compound	symmetry	system	functional	remark	calculated band gap E_g [eV]	expt.
In5GaAs2Sb4	Pm	+1% uniaxial strain along [010]	DFT-HSE06	-	0.00	-
FeMoO4F	C2/c	-	DFT-HSE06	-	3.88	-
superhydrous phase B (Mg10Si3O14(OH)4)	Pnnm	-	DFT-HSE06	-	7.12	-
YScIrO6	P-31c	-	DFT-HSE06	-	1.73	-
Rb2SmAcSe4	P2/m	-	DFT-HSE06	4f levels left out	2.92	-
Y2RhIrSi2	Pmc21	-	DFT-r2SCAN	-	0.00	-
TiPt3S3Te4Se	Cm	-	rev-vdW-DF2	-	0.00	-
Li4PaO5	I4/m	-	DFT-HSE06	-	0.00	-
La2TaN3O(100)	Immm	9.9 Å film	HISS	-	2.13	-
Ba2SiOSe3	P21/m	-	HSE12	-	3.73	-
cubic BaZrO3	Pm-3m	-	DFT-HSE06	-	4.71	band gap 4.76 eV (cubic perovskite, UV-visible transmittance)
nickel trialuminide (NiAl3)	Pmmm	-2.4% biaxial strain in the (010) plane, other dimensions held	DFT-HSE06	-	0.00	unstrained NiAl3 (Pnma): band gap 0 eV (metallic, no gap)
CaTi4O8	P-1	-	DFT-HSE06	-	1.61	-
CsAgMoS4	I-4	-	DFT-HSE06	-	2.29	-
Zr3AlN	Cmcm	-1.5% uniaxial strain along [001]	DFT-HSE06	-	0.00	-
Zr2SiC	P63/mmc	+1% biaxial strain in the (0001) plane	r²SCAN-L	-	0.00	-
SrCo6As4	P-6m2	-	DFT-r2SCAN	-	0.00	-
cubic antiperovskite Ca3NBi	-	-	DFT (LDA)	-	0.28	-
Na2LaCeF8	I-4m2	-	r²SCAN+U	-	1.97	-
LuNi2Si2	I4/mmm	+1% uniaxial strain along [100]	DFT-PBEsol	-	0.00	-
Ag2Ga2Te3S	C2	-	HSEsol	-	1.37	-
Y2IrSi2	C2/m	-	DFT-r2SCAN	-	0.00	-
Ta2NbO7F	Cmmm	-	DFT-HSE06	-	3.22	-
C14H12CoF2O6	P21/c	-	DFT-HSE06	-	4.25	-
Tl2NiGeO5	P1	-	r²SCAN+U	-	0.00	-
α-PdBi2	-	-	DFT-r2SCAN	-	0.00	band gap 0 eV (α, a metal, no gap)
ZnIrNbO6	P42nm	-	DFT-HSE06	-	1.40	-
NaLiSrSiO4	I-4	-3% biaxial strain in the (001) plane, other dimensions held	DFT-PBEsol	-	5.04	-
Fr2AgScBr6	Fm-3m	-	DFT-HSE06	-	4.12	-
Cs2Sc2Bi2S	I4/mmm	-	DFT-HSE06	-	0.00	-
SnB2TiO6	R-3	+1.6% biaxial strain in the (11-20) plane	HISS	-	3.78	-
RbLi2InCl6	R-3	(11-20) surface, 9.6 Å film	vdW-DF-C09	-	3.24	-